DFT results

We ran HSE06 on C<sub>9</sub>H<sub>10</sub>NO<sub>12</sub>Pr (space group P-1, No. 2) (remark: 4f levels left out) and found that its calculated least direct gap is 4.59 eV.
We ran HSE06 on Li<sub>2</sub>RuO<sub>3</sub> (lithium ruthenate) (space group C2/m, No. 12) and found that its calculated least direct gap is 1.71 eV. In the lab, Li2RuO3 (monoclinic dimerized honeycomb (valence bond crystal), P21/m) shows a band gap of 0.11 eV (single crystal, 300 K, infrared reflectance with Tauc-Lorentz fit).
When beta-ferrous molybdate is calculated with r2SCAN+U, the calculated least direct gap is 1.80 eV.
We ran r2SCAN on Bi2InNbO7 (space group Imma) and found that its calculated least direct gap is 2.38 eV and its calculated band gap with spin-orbit coupling is 2.03 eV. Experiment gives Bi2InNbO7 (Fd-3m) a band gap of 2.7 eV.
We ran HSE06 on AlOsO<sub>4</sub> (space group I4<sub>1</sub>md, No. 109) and found that its calculated least direct gap is 1.37 eV.
We ran HSE06 on Rb<sub>2</sub>Cu<sub>2</sub>CrS<sub>4</sub> (space group P4<sub>2</sub>/mcm, No. 132) and found that its calculated least direct gap is 1.55 eV.
When Hf2ZrN4 (space group Pnma) is calculated with HSE06, the calculated least direct gap is 0.54 eV.
We ran HSE06 on ilmenite silver metaantimonate (space group R-3, No. 148) and found that its calculated least direct gap is 1.85 eV and its calculated band gap with spin-orbit coupling is 1.79 eV. Experiment gives it an optical gap of 2.5 eV (at room temperature, by spectroscopic ellipsometry, on a pressed pellet). Experiment gives AgSbO3 (Fd-3m) a band gap of 2.3 eV (powder, spectroscopic ellipsometry).
When RbPH (space group P1, No. 1) is calculated with HSE06, the calculated least direct gap is 2.80 eV and the calculated band gap with spin-orbit coupling is 2.64 eV.
We ran HSE06 on LiVFeSi (space group F-43m, No. 216) and found that its calculated least direct gap is 1.76 eV and its calculated band gap with spin-orbit coupling is 1.17 eV.
We ran HSE06 on CaLaAgF<sub>6</sub> (space group P3, No. 143) and found that its calculated least direct gap is 5.65 eV, its calculated band gap with spin-orbit coupling is 5.34 eV and its calculated least direct gap with spin-orbit coupling is 5.50 eV.
We ran HSE06 on C<sub>16</sub>H<sub>17</sub>NO (space group P2<sub>1</sub>, No. 4) and found that its calculated least direct gap is 5.01 eV and its calculated band gap with spin-orbit coupling is 5.01 eV.